First-principles data

Within PBEsol, tetragonal MnGa2 (I4/mmm) is found to have a bulk modulus B_0 of 146 GPa. orthorhombic BaAgGe (Imm2) was studied in r2SCAN, where its bulk modulus B_0 equals 44 GPa. cubic perovskite SrMnO3 was studied in r2SCAN, where its bulk modulus B_0 equals 193 GPa. Experiment gives SrMnO3 (4-layer polytype, P63/mmc) a bulk modulus of 115.6 GPa (powder, synchrotron XRD in diamond anvil cell). Within r2SCAN, tetragonal HfZrN2 (P4/mmm) is found to have a bulk modulus B_0 of 273 GPa. Within r2SCAN, cubic Mo3Mn (Fm-3m) is found to have a bulk modulus B_0 of 209 GPa. HfRhGa (P-62m) was studied in r2SCAN, where its bulk modulus B_0 equals 162 GPa. rhombohedral BaLaO2 (R-3m) was studied in r2SCAN, where its bulk modulus B_0 equals 96 GPa. monoclinic Mn3Pd7 (C2/m) was studied in r2SCAN, where its bulk modulus B_0 equals 157 GPa. Within r2SCAN, monoclinic Ba3In4Ge2 (C2/m) is found to have a bulk modulus B_0 of 36 GPa. Within r2SCAN, trigonal HfZr3Al8 (P3m1) is found to have a bulk modulus B_0 of 124 GPa. Within PET-OMat-S (machine-learned potential), monoclinic HgBeS2 (Cm) is found to have a bulk modulus B_0 of 67 GPa. Within PBEsol, tetragonal Sr2BaGa (P4mm) is found to have a bulk modulus B_0 of 17 GPa. Within r2SCAN, rhombohedral BaCu2Ga (R-3m) is found to have a bulk modulus B_0 of 56 GPa. LuTaP2 (P63/mmc) was studied in HSE06, where its bulk modulus B_0 equals 145 GPa. Within r2SCAN, orthorhombic YPdGe (Imm2) is found to have a bulk modulus B_0 of 108 GPa. Within r2SCAN, rhombohedral Pd3Au2In2 (R-3m) is found to have a bulk modulus B_0 of 114 GPa. Within r2SCAN, monoclinic LaCu2O4 (C2/c) is found to have a bulk modulus B_0 of 158 GPa. orthorhombic Ca2Fe3CoSi4 (C222) was studied in PET-OMat-S (machine-learned potential), where its bulk modulus B_0 equals 100 GPa. Within r2SCAN+rVV10, zinc-blende GaBi is found to have a bulk modulus B_0 of 45 GPa. Within r2SCAN, Y3Au4Ga7 (C2/m) is found to have a bulk modulus B_0 of 100 GPa. Within r2SCAN, cubic TaRu4Al3 (Im-3m) is found to have a bulk modulus B_0 of 240 GPa. TaAuZn (P4/nmm) was studied in r2SCAN, where its bulk modulus B_0 equals 158 GPa. Within HSE06, cubic SrAu5 (F-43m) is found to have a bulk modulus B_0 of 98 GPa. trigonal BiCoSeO6 (P-31c) was studied in r2SCAN+U, where its bulk modulus B_0 equals 171 GPa. cubic Tl3Co(NO2)6 (Fm-3) was studied in r2SCAN+U, where its bulk modulus B_0 equals 27 GPa. Sr4Sb2S (I4/mmm) was studied in SevenNet-l3i5 (machine-learned potential), where its bulk modulus B_0 equals 33 GPa. Within r2SCAN+rVV10, triclinic (NH4)2TiP4O13 (P-1) is found to have a bulk modulus B_0 of 31 GPa. Within r2SCAN+rVV10, monoclinic C10H15NO2S (P2_1) is found to have a bulk modulus B_0 of 11 GPa. Within r2SCAN+rVV10, SrLa2Bi9 (P4/mmm) is found to have a bulk modulus B_0 of 55 GPa. Within r2SCAN, monoclinic K3Na2InO4 (P2_1/c) is found to have a bulk modulus B_0 of 45 GPa. orthorhombic CrFeB2 (Amm2) was studied in r2SCAN, where its bulk modulus B_0 equals 284 GPa. Within r2SCAN, tetragonal AgCu3O4 (P4_2/m) is found to have a bulk modulus B_0 of 139 GPa.